As measured, LaMnO3 (Pnma) has a formation enthalpy of -1425 kJ/mol (298.15 K, experimental standard enthalpy). r2SCAN+U gives rhombohedral perovskite LaMnO<sub>3</sub> a formation energy per atom of -3.0 eV atom⁻¹. r²SCAN predicts that NaAg<sub>2</sub> (Fd-3m, no. 227) has a modulus of rigidity (G) of 22 GPa and a modulus of elasticity of 59 GPa. r2SCAN+rVV10 predicts that Rb<sub>3</sub>Ti<sub>3</sub>P<sub>7</sub>S<sub>25</sub> (P6<sub>3</sub>, no. 173) has a centroid of the occupied S 3p PDOS (E<sub>VBM</sub> = 0) of -2.33 eV. r²SCAN predicts that La<sub>2</sub>ScPd<sub>4</sub>Al<sub>3</sub> (P-4m2, no. 115) has an absorptive part of the interband relative permittivity at 0.5 eV of 88, an absorptive part of the interband relative permittivity at 0.75 eV of 50, an absorptive part of the interband relative permittivity at 1 eV of 35, an absorptive part of the interband relative permittivity at 1.25 eV of 27, an absorptive part of the interband relative permittivity at 1.5 eV of 22 and an absorptive part of the interband relative permittivity at 2 eV of 13.